Compound & Symmetry & Case & Method & Remark & Result & expt. \\
\hline
Ti3BPb & No. 221 & on the lattice of Sc3BPb & LDA & - & density of states within about 0.2 eV of the Fermi energy 1.009 states/eV per atom; highest spin magnetic moment among all atomic sites 0.000 μB & - \\
ilmenite-type CuVO3 & No. 148 & - & HSE06 & - & calculated band-gap energy 1.45 eV & - \\
Ta2NiSe & No. 129 & - & r²SCAN+rVV10 & - & maximum on-site magnetic moment 0.28 μB; magnetization 0.11 T; absolute DOS spin polarization at EF 33 %; min(E_non-FM) − EFM 2 meV per magnetic atom & - \\
Cs2Ag2HfTe4 & No. 21 & - & HSE06 & - & calculated band-gap energy 2.10 eV & - \\
Y2Rh3Ge & No. 194 & - & r2SCAN & - & D_calc 8.77 g cm⁻³; decomposition energy ΔEd (compound minus competing phases) 27 meV/atom; E_coh per atom 5.64 eV/atom; DOS at EF 0.67 per eV per atom & - \\
WSiC2 & R3m & - & LAK & - & density of states within about 0.2 eV of the Fermi energy 0.380 states/eV per atom; Fermi velocity averaged over the Fermi surface 3.526 10⁵ m/s & - \\
ordered CsGa0.5Al0.5H2 & No. 51 & - & r2SCAN & - & D_calc 3.28 g cm⁻³; decomposition energy ΔEd (compound minus competing phases) 22 meV/atom; E_coh per atom 2.43 eV/atom & - \\
HgMo3Se6 & No. 187 & - & r²SCAN+rVV10 & without LO-TO splitting & top zone-centre optical mode 355 cm^-1 & - \\
O2H4SeBr2 & No. 1 & - & r²SCAN+D4 & - & cell volume per atom 17.6 Å³ per atom & - \\
C15 SrRh2 & - & - & PET-OMAD-S (machine-learned potential) & - & bulk modulus 126 GPa & - \\
BaSrNH & No. 166 & - & r²SCAN+rVV10 & - & E_form -0.76 eV/atom & - \\
Ti5RhAl10 & No. 99 & - & PET-OMat-S (machine-learned potential) & without LO-TO splitting & top zone-centre optical mode 358 cm^-1 & - \\
RhPtNiAl3 & No. 99 & - & PBEsol & - & bulk modulus 195 GPa & - \\
YAlGe & No. 63 & - & r2SCAN & - & E_form -0.73 eV/atom & - \\
BaRh2P2 & No. 139 & - & r²SCAN, from the optical spectrum & - & free-carrier plasma frequency ωp 4.21 eV & - \\
dizirconium silicide & No. 140 & - & PBEsol & - & density of states within about 0.2 eV of the Fermi energy 0.506 states/eV per atom; Drude ħω_p (rms average over x, y and z) 3.537 eV; ħω_p,ab 2.857 eV; intraband plasma energy for polarisation parallel to the c axis 4.604 eV; directionally averaged resistivity–mean free path product 18.82 10⁻¹⁶ Ω m²; bulk resistivity × MFP, basal plane 26.08 10⁻¹⁶ Ω m² & - \\
KTl3Se2 & No. 12 & - & a learned potential, which relaxed it where DFT didn't & - & volume V from ML-potential-only geometry optimization 30.72 Å³ per atom; energy of formation from structural optimisation using only a machine-learning force field -0.531 eV/atom; energy above the convex hull after relaxation with a machine-learned potential alone 47 meV/atom & - \\
wurtzite BP & P63mc & +2% biaxial strain in the (0001) plane & PBEsol & - & a-axis lattice constant 3.243 Å; lattice parameter c 5.263 Å; D_calc 2.894 g cm⁻³; mean distance to the closest neighbouring atom 1.979 Å; shortest B–neighbor distance in the first coordination shell 1.979 Å; maximum first-shell bond length around boron 1.983 Å & unstrained BP (zincblende, F-43m): density = 2.91 g/cm³ \\
Ac2NiFeO6 & No. 87 & - & r²SCAN+U & - & D_calc 8.97 g cm⁻³; decomposition energy ΔEd (compound minus competing phases) 5 meV/atom; DOS at EF 0.11 per eV per atom & - \\
Ag3Mn2O5 & No. 2 & - & r²SCAN+U & - & D_calc 7.31 g cm⁻³ & - \\
hexagonal gallium nitride & - & +1.6% biaxial strain in the (11-20) plane & GFN1-xTB (tight binding) & - & cell volume per atom 13.2 Å³ per atom & unstrained GaN (P63mc): volume = 11.52 Å³/atom (diffraction) \\
TbTmF6 & No. 225 & - & PBE & 4f moments left out & net magnetic moment μ 0.00 Bohr magnetons per atom & - \\
ScCuSi & No. 62 & - & r²SCAN+rVV10 & - & E_form -0.70 eV/atom & - \\
BaHg & R-3m & - & PBEsol & doubtful & D_calc 8.209 g cm⁻³ & - \\
Li3V7O10 & P1 & - & r²SCAN+U & - & decomposition energy ΔEd (compound minus competing phases) 4 meV/atom & - \\
strontiofluorite (strontium fluoride) & - & at 20 GPa & PET-OMAD-S (machine-learned potential) & - & Tr(κL)/3 at 300 K 35.62 W m⁻¹ K⁻¹; orientation-averaged phonon thermal conductivity at 300 K for isotopically pure material 35.87 W m⁻¹ K⁻¹ & SrF2 (Fm-3m) at ambient pressure: thermal conductivity = 8.07 W/(m K) (single crystal, 300 K) \\
ordered Ba0.2Ca0.8Te & No. 139 & - & r²SCAN+rVV10 & - & net magnetic moment μ 0.00 Bohr magnetons per atom & - \\
GdPt6Tl & No. 225 & - & r2SCAN & - & D_calc 18.56 g cm⁻³; decomposition energy ΔEd (compound minus competing phases) 100 meV/atom; E_coh per atom 5.52 eV/atom; DOS at EF 0.77 per eV per atom & - \\
WSi2Ru & No. 225 & - & PBE & - & E_form -0.13 eV/atom & - \\
LaAuSn & No. 186 & - & r2SCAN & - & D_calc 9.53 g cm⁻³; decomposition energy ΔEd (compound minus competing phases) -80 meV/atom; E_coh per atom 4.49 eV/atom; DOS at EF 0.11 per eV per atom & - \\
zinc-blende indium phosphide & No. 216 & - & PET-MAD-S 1.6+D3(BJ) (machine-learned potential) & - & cell volume per atom 25.4 Å³ per atom & volume = 25.41 Å³/atom (diffraction) \\
Sc2Be15Al2 & No. 166 & - & PBE & - & D_calc 2.38 g cm⁻³; decomposition energy ΔEd (compound minus competing phases) 70 meV/atom; E_coh per atom 3.88 eV/atom; DOS at EF 0.19 per eV per atom & - \\